Calculated properties

r²SCAN+rVV10 predicts that Fm-3m ScS(100) on F-43m SiC(110) (remark: this method failed a lab check: work of separation) has a W_sep of 1.84 J/m^2.
EAM (force field) predicts that PdPtNi6 intermetallic (space group P-6m2) (SL with (m, n) = (1, 1)) has a Debye temperature from elastic wave velocities of 332.4 K.
the Bethe-Salpeter equation (on r²SCAN's bands) gives lizardite (Mg3Si2O5(OH)4) (space group P31m) a lowest singlet exciton binding energy from the Bethe–Salpeter equation of 0.882 eV, an energy of the first bright exciton relative to the lowest singlet exciton of 0.000 meV, a splitting between the lowest singlet and the first non-dark singlet of 0.000 meV, a first bright exciton's total oscillator strength of 1.52 per nm³, an oscillator strength of the first bright exciton along its strongest polarization direction of 2.3 per nm³ and a ΔEST of 157.6 meV.
PBEsol gives the zirconium sulfide ZrS (space group P4/nmm) (+1.5% (110) biaxial strain) a mean atomic volume of 17.8 Å3/atom. When unstrained ZrS (P4/nmm) is measured, the volume is 19.88 Å³/atom (diffraction).
r2SCAN predicts that the (10-11) surface of calcite CaCO3 (space group R-3c) (ending in half a plane of CaO2 over CO, from the bulk band edges) has a surface IP of 6.34 eV.
PBEsol gives YGa3 (space group Pm-3m) a mean atomic volume of 18.6 Å3/atom.
r²SCAN+rVV10 with HSE06 band edges predicts that zinc-blende ZnTe(110) on top of cubic PbTe(100) has a conduction-band edge of ZnTe above that of PbTe of 1.43 eV.
HSE06 with spin–orbit coupling predicts that mobile holes (h⁺) in wurtzite ZnSe has a thermopower S with 1e+18 carriers/cm³ at 900 K of 653 uV/K, a thermopower S with 1e+19 carriers/cm³ at 900 K of 456 uV/K, a thermopower S with 1e+20 carriers/cm³ at 900 K of 264 uV/K and a thermopower S with 1e+21 carriers/cm³ at 900 K of 113 uV/K.
HSE06 gives Nb2NiBi (space group P21/m) (-0.5% biaxial strain in the (010) plane) a computed energy gap of 0.00 eV.
HSE06 with spin–orbit coupling gives mobile holes (h⁺) in barium indium oxide Ba2In2O5 (space group P4/mmm) a thermopower S with 1e+18 carriers/cm³ at 900 K of 696 uV/K, a thermopower S with 1e+19 carriers/cm³ at 900 K of 498 uV/K, a thermopower S with 1e+20 carriers/cm³ at 900 K of 300 uV/K and a thermopower S with 1e+21 carriers/cm³ at 900 K of 115 uV/K.
r²SCAN+rVV10 predicts that In2Nb3S6 (space group R32) has a compression modulus of 37 GPa.
r2SCAN gives AgBS2 (space group I-42d) (at 600 K) a median mean free path (MFP) of heat-conducting phonons of 1.6 nm, a median speed of heat-carrying phonons of 2.0 km/s and a median lifetime of heat-carrying phonons of 1.5 ps.